DFT results

## Ba4AcSbTe4 (space group I4/mmm)
r²SCAN+rVV10 results
calculated Kane energy at the minimum direct band gap: 1.34 eV

## EuZr(PO4)2 (space group C2/m)
r²SCAN results
remark: the magnetic order is undecided
total magnetic moment per atom: 0.58 Bohr magnetons per atom

## HoOsBeB (space group P212121)
GGA-PBE results
shear modulus: 105 GPa
elastic modulus (E): 262 GPa

## Ca3NdNi4 (space group P-6m2)
r²SCAN results
V/N: 24.7 Å³ per atom

## A15 V3Pt (space group Pm-3n)
GGA-PBEsol results
bulk elastic modulus: 241 GPa

## ZnSe (space group Fm-3m)
GGA-PBEsol results
remark: doubtful
near-Fermi-level density of states (DOS, window half-width ≈ 0.2 eV): 0.285 states/eV per atom

## LaCo3Ni2 (space group P6/mmm), double counting: fixed, kelvin: 600
PBEsol+DMFT at 600 K with a fixed double counting, paramagnetic results
DMFT bandgap E_g in the PM phase: 0.0 eV
DMFT mass enhancement: 2.2
DMFT-calculated electronic heat capacity coefficient per f.u.: 95.7 mJ/(mol K²)
largest PM-state long-lived site magnetic moment along one axis calculated with DMFT: 0.8 μ_B
largest DMFT instantaneous local moment m_inst along the spin quantisation axis: 1.61 μ_B

## Sr4Se3S (space group R-3m)
at 0 K, the Pockels tensor results
maximum clamped Pockels coefficient r^S: 0.00 pm/V
largest clamped electro-optic figure of merit n³r/ε with ε along the field: 0.00 pm/V
n³r^S in the optimum orientation: 0.0 pm/V

## Mo3TiN4 (space group Pm-3m)
vdW-DF-cx results
remark: doubtful
near-Fermi-level density of states (DOS, window half-width ≈ 0.2 eV): 0.730 states/eV per atom

## Al3PAs2 (space group P3m1), +1% biaxial strain in the (10-10) plane
GGA-PBEsol results
lowest zone-center optical phonon frequency (negative if imaginary): 65.72 cm-1
lattice thermal conductivity at room temperature, averaged over x, y and z: 45.34 W/mK
κ_ph(300 K) perpendicular to the c axis: 50.37 W/mK
c-axis lattice thermal conductivity at room temperature: 35.28 W/mK
directionally averaged lattice thermal conductivity at room temperature without isotope scattering: 45.34 W/mK

## La4O4Se3 (space group Amm2)
r²SCAN results
formation enthalpy: -3.14 eV per atom

## CsPS3 (space group C2221)
r²SCAN+rVV10 results
total magnetic moment per atom: 0.00 Bohr magnetons per atom

## SrRh2BeSi (space group I4mm)
r²SCAN results
density ρ: 6.12 g cm⁻³
cohesive energy of the solid: 4.99 eV per atom
density of states at the Fermi level: 0.13 per eV per atom

## MnCoB (space group Amm2)
r²SCAN results
density ρ: 7.17 g cm⁻³
cohesive energy of the solid: 4.99 eV per atom
density of states at the Fermi level: 0.374 per eV per atom

## NaAgPb2F6 (space group R3)
r²SCAN+rVV10 results
density ρ: 7.13 g cm⁻³
decomposition energy (negative if stable): 37 meV per atom
cohesive energy of the solid: 3.93 eV per atom

## wurtzite boron monophosphide (space group P63mc), pressurized to 6 GPa
GFN1-xTB (tight binding) results
V/N: 11.6 Å³ per atom
measured: BP (F-43m) at ambient pressure: volume 11.77 Å³/atom (diffraction)

## magnesium imide (space group P4/nmm)
r²SCAN's bands and phonons, by Fröhlich's formula results
Fröhlich parameter max(α_e, α_h) with r²SCAN phonons: 2.1

## stannic selenide (space group P-3m1), in the SnS2 lattice
PBE+D3(BJ) results
average nearest-neighbor distance: 2.674 Å
average Se-site bond length (3 nearest neighbors): 2.674 Å

## B2 VMn
GGA-PBEsol results
formation enthalpy: -0.33 eV per atom

## disodium telluride (space group Fm-3m), ε_biax = -0.8% in the (001) plane
GGA-PBEsol results
remark: without LO-TO splitting
highest-frequency Γ mode without LO–TO splitting: 158 cm-1

## KSiBO4 (space group P-6)
HSE results
calculated direct band gap: 7.00 eV

## TmPt2Sn (space group P63/mmc)
r²SCAN results
remark: 4f levels left out
calculated VBM–CBM gap: 0.00 eV

## InGa2AsTe3 (space group Cm)
r²SCAN results
total magnetic moment per atom: 0.00 Bohr magnetons per atom

## lanarkite (dilead oxide sulfate)
GGA-PBE results
V/N: 16.6 Å³ per atom
measured: volume 15.39 Å³/atom (diffraction)

## La2SiCl2 (space group R-3m)
r²SCAN results
high-frequency relative permittivity: 10.94

## antifluorite Na2S (space group Fm-3m), -0.5% biaxial strain in the (001) plane
GGA-PBE results
calculated direct band gap: 2.475 eV

## digallium trisulfide (space group C2)
r²SCAN+rVV10 results
density ρ: 3.62 g cm⁻³
decomposition energy (negative if stable): 53 meV per atom
cohesive energy of the solid: 3.82 eV per atom
measured: Ga2S3 (Cc): cohesive energy 3.92 eV per atom (heats of formation); Ga2S3 (α): density 3.65 g/cm³

## KScO2 (space group P63/mmc), temperature: 300, carriers: electrons, doping: 19
AMSET in r²SCAN results
n-type carrier mobility at room temperature computed with AMSET: 33 cm²/(V s)
n-type Seebeck coefficient S (10¹⁹ cm⁻³, 300 K, AMSET): -331 μV/K

## Li6BiSb (space group P4/mmm), 1/1 superlattice
GGA-PBEsol results
bulk elastic modulus: 32 GPa

## Li5CuS3 (space group Imm2)
r²SCAN results
formation enthalpy: -1.29 eV per atom

## Ti2NbIn (space group Fm-3m)
r²SCAN+rVV10 results
total magnetic moment per atom: 0.00 Bohr magnetons per atom

## KMgScTe3 (space group Cmcm)
r²SCAN results
static dielectric constant κ: 16.1